Calculated properties

We ran r2SCAN meta-GGA on Ag2 As6 Pb1 Sn3 (P1, No. 1) and found that its theoretical band gap Eg is 0.00 eV. Measurements on GaTe (P63/mmc) find a smallest direct gap of 1.45 eV (film, optical transmission). We ran GW (G₀W₀@r²SCAN) on hexagonal GaTe (P63/mmc) and found that its theoretical band gap Eg is 1.33 eV.